1. ZnNaSb (P4/nmm, #129): HSE06 (remark: without scattering by electrons) lattice thermal conductivity κ$_{a}$ at 300 K (Boltzmann transport, HSE06 hybrid functional) 2.14 W/m·K, κ$_{ph}$,b (300 K, HSE06 BTE) 2.14 W/m·K, HSE06 lattice thermal conductivity κ$_{lat}$ in the c direction at 300 K from the phonon Boltzmann equation 0.91 W/m·K, directionally averaged lattice thermal conductivity κ$_{L}$ of the isotopically pure crystal at 300 K from the HSE06 phonon BTE 1.73 W/m·K, lattice contribution to the thermal conductivity at 300 K, maximum over all directions (Boltzmann transport, HSE06) 2.14 W/m·K [measured: thermal conductivity = 1.5 W/(m K) (polycrystal, 100% dense, 295 K, less the electrons' part, total less Wiedemann-Franz part)]
2. Mo$_{12}$Zn$_{11}$CuO$_{48}$ (P1, #1): r2SCAN computed bandgap 1.7 eV
3. Ga$_{3}$Hf$_{2}$ (P4/m, #83): r2SCAN real relative permittivity (n² − k²) at 633 nm 5.8, imaginary part of the dielectric constant at a wavelength of 633 nm 22
4. FeVMoO7 (P-1): r2SCAN+U second-order elastic constant C$_{45}$ 5.4 GPa, second-order elastic constant C$_{46}$ 5.3 GPa, second-order elastic constant C$_{56}$ -2.2 GPa
5. CdAs$_{2}$ (P2$_{1}$/c, #14): r2SCAN+rVV10 shear modulus of elasticity 20.1 GPa, Young modulus 53.2 GPa, Poisson coefficient 0.32, density 5.37 g/cm3, B 49.6 GPa, universal anisotropy index A^U 0.85 [measured: CdAs2 (tetragonal, I4122): density = 5.64 g/cm³]
6. Sr2Ge (Pnma), (010) surface: r2SCAN+rVV10 depth of the valence band maximum below the vacuum level in semilocal DFT 2.94 eV, depth of the conduction band minimum below the vacuum level in semilocal DFT 2.33 eV
7. Pd$_{2}$PrSi (Pnma, #62): r2SCAN average Bader charge of Pr 1.59 e, average Bader charge of Pd -0.78 e, average Bader charge of Si -0.02 e
8. MoAgSr$_{2}$O$_{6}$ (P2$_{1}$/c, #14): r2SCAN energy above the convex hull 90 meV/atom, cohesive energy (E$_{coh}$) 5.15 eV per atom, density 5.83 g/cm3
9. Pt$_{3}$NiTl$_{2}$Se$_{6}$ (P$\bar{3}$m1, #164): r2SCAN DOS at the Fermi level (SOC included) 0.008 per eV per atom
10. 4H-SiC (P6$_{3}$mc, #186), sulfur–germanium defect pair (S$_\text{C}$–Ge$_\text{Si}$): HSE06 association energy (Fermi level at the valence band maximum, positive means attraction) -0.07 eV, association energy (Fermi level in the middle of the gap, positive means attraction) -0.07 eV, association energy (Fermi level at the conduction band minimum, positive means attraction) -0.07 eV, association energy (neutral pair from neutral constituents, positive means attraction) -0.07 eV
11. VSr$_{2}$N$_{3}$ (C2/c, #15), 300 K: r2SCAN intragrain lattice thermal conductivity along a for a grain size of 100 nm 2.1 W/m·K, intragrain lattice thermal conductivity along b for a grain size of 100 nm 1.2 W/m·K, κ$_{L}$ along c in a single 100 nm grain 1.4 W/m·K
12. Cr$_{4}$Mo$_{2}$V$_{3}$(10$\bar{1}$0) (P$\bar{3}$m1, #164), slab thickness = 7.2 Å: N12 work function 3.7 eV